- CdIrF6 in R-3: DFT-LDA (remark: doubtful: it includes the strain energy of another functional's geometry) ΔH$_{f}$ -1.89 eV atom⁻¹
- Ir$_{2}$BaP$_{2}$ in #154: r²SCAN bulk modulus K 136 GPa
- Mg3Ga8Se9S6 in P1: r²SCAN shear modulus G 22 GPa, Young's modulus E 55 GPa
- Sn$_{3}$Sc in #63: r²SCAN interband part of Im ε(ω) at a photon energy of 0.5 eV 73, interband part of Im ε(ω) at a photon energy of 0.75 eV 64, interband part of Im ε(ω) at a photon energy of 1 eV 57, interband part of Im ε(ω) at a photon energy of 1.25 eV 50, interband part of Im ε(ω) at a photon energy of 1.5 eV 40, interband part of Im ε(ω) at a photon energy of 2 eV 28
- PdK$_{2}$P$_{2}$ in #63: r2SCAN with spin–orbit coupling (remark: The undoped crystal's own electrons and holes change the coefficient by 10 μV/K or more up to 10¹⁸ per cm³ at 900 K, and the second set's often at heavier doping and lower temperature too. Those values hang on the gap, and on giving electrons and holes the same relaxation time. r2SCAN usually makes a gap too narrow. HSE06 gives these bands a gap of 1.77 eV) Seebeck tensor component S$_{aa}$ at 600 K without doping -1089 μV/K, Seebeck tensor component S$_{aa}$ at 900 K without doping -751 μV/K, Seebeck tensor component S$_{bb}$ at 600 K without doping -706 μV/K, Seebeck tensor component S$_{bb}$ at 900 K without doping -548 μV/K, thermopower S (undoped, c direction, 600 K) 940 μV/K, thermopower S (undoped, c direction, 900 K) 653 μV/K
- h-BN in #194, nitrogen–boron divacancy (V$_{N}$–V$_{B}$): HSE (remark: the host may rearrange around v_B–v_N(-2); shallow levels aren't counted) lower limit of the stable charge-state range -2 e
- PtNi$_{3}$ in #47, (001) face, top layer Ni, then Ni and Pt and, on the other side, top layer Ni, then Pt: r²SCAN average surface energy 2.36 J/m2, mean tensile surface stress averaged over in-plane directions 1.5 N/m
- TaAl$_{2}$O$_{5}$ in #143: r²SCAN calculated E$_{g}$ (direct) 2.04 eV
- CsAlSe2 in C2/c, (001) surface, 16.6 Å film: HSE calculated minimum vertical band gap 3.528 eV
- ordered Bi$_{2}$Te$_{2.5}$S$_{0.5}$ in #166: r2SCAN+rVV10 lowest optical phonon frequency 14 1/cm, wavenumber of the highest vibrational mode at the Brillouin zone center with TO–LO splitting 222 1/cm
- Ca$_{4}$SiO$_{2}$ in #99: r²SCAN (remark: the magnetic order is undecided) total magnetic moment per atom 0.02 μB/atom
- TaTiCa$_{2}$O$_{6}$ in #12: r2SCAN+U ⟨μ$_{spin}$(Ti)⟩ including induced moments 1 Bohr magnetons
- InAsS3 in Cmc21: rVV10 (remark: without LO-TO splitting) top zone-centre optical mode 318 1/cm
- Mo$_{2}$ZrO$_{8}$ in #12, chlorine dopant on an oxygen site (Cl$_{O}$), lattice site 4i, frac. coords [0.39, 0, 0.63]: HSE 0–0 transition energy for hole capture starting from charge state 0 3.35 eV, E$_{rel}$ (h⁺ capture at q = 0) 1.10 eV, mean phonon energy ħω for hole capture at q = 0 85 meV, lower bound on the Huang–Rhys factor S for hole capture in charge state 0 12.9, classical barrier for nonradiative hole capture in charge state 0 1.16 eV, emission maximum assuming radiative hole capture by a center of charge 0 2.25 eV
- NaCu3TiSe4 in P-43m: r2SCAN with spin–orbit coupling spin-orbit split-off energy 0.027 eV, spin splitting of the valence band 0.00 meV, spin-splitting energy ΔE (CB) 0.00 meV
- α-HgS, (0001) in-plane biaxial strain of +1%: r2SCAN+D3(BJ) lowest optical phonon frequency at Γ (imaginary shown as negative) 36.47 1/cm
- Na4P2S6 in C2/m, holes: r2SCAN with spin–orbit coupling thermopower S with 1e+18 carriers/cm³ at 600 K 705 μV/K, thermopower S with 1e+19 carriers/cm³ at 600 K 507 μV/K, thermopower S with 1e+20 carriers/cm³ at 600 K 310 μV/K, thermopower S with 1e+21 carriers/cm³ at 600 K 124 μV/K
- Na2InGaSe4 in I-42m: HSE lowest optical phonon frequency at Γ (imaginary shown as negative) 55.77 1/cm
- LaOBr in #129, at 1 gigapascals: optB88-vdW average volume per atom 21.3 Å^3/atom; vs experimental value: LaOBr (P4/nmm) at ambient pressure: volume = 21.31 Å³/atom (diffraction)
- SrZnS2 in Pnma: HSE calculated electronic band gap 3.73 eV
- Np$_{4}$LiO$_{12}$ in #2: r2SCAN+U total magnetic moment per atom 0.06 μB/atom
- BaSi7P10 in P1, Ba migration by the vacancy mechanism, charge: 2, path: the easiest: r2SCAN on a learned potential's paths E$_{m}$ 4.78 eV
- KIO$_{2}$F$_{2}$ in #29, (100) face, d$_{slab}$ = 12.4 Å: vdW-DF calculated minimum vertical band gap 4.263 eV
- Zn$_{3}$Be$_{3}$Te$_{4}$Se$_{2}$ in #1: GGA-PBEsol (remark: doubtful: it relaxed to a cell whose proportions differ from the given one's by over 8%) mean electronic dielectric constant ε$_{∞}$ 7.829, n$_{avg}$ (long-wavelength limit, mean over directions) 2.798
- AlMnCs$_{2}$S$_{4}$ in #70: r2SCAN+rVV10 average volume per atom 29.8 Å^3/atom
- Sn3Ge12Si in P3m1: MACE-MPA-0 (machine-learned potential) ΔH$_{f}$ 0.05 eV atom⁻¹
- TiLaSb$_{2}$ in #129: r2SCAN+rVV10 Fermi-level density of states 0.30 per eV per atom
- ZrS$_{3}$ in #11: r2SCAN and r2SCAN+rVV10 highest infrared-active longitudinal optical mode frequency 537 1/cm
- Zn$_{17}$Nd$_{2}$ in #166: r²SCAN superconducting Tc at mu* = 0.10 in the absence of 4f moments 0.00 K, superconducting Tc at mu* = 0.16 in the absence of 4f moments 0.00 K
- InAuPt$_{2}$ in #65: r²SCAN NN Pt–Au separation 2.84 Å, NN Pt–In separation 2.84 Å
- La$_{3}$P in #62: r2SCAN+rVV10 ρ × λ (worst axis) 39.7 ×10⁻¹⁶ Ω m²
- a-Al$_{0.66}$B$_{0.19}$Zr$_{0.15}$O$_{1.57}$: r²SCAN (remark: a learned potential made the glass) ε$_{s}$ 9.67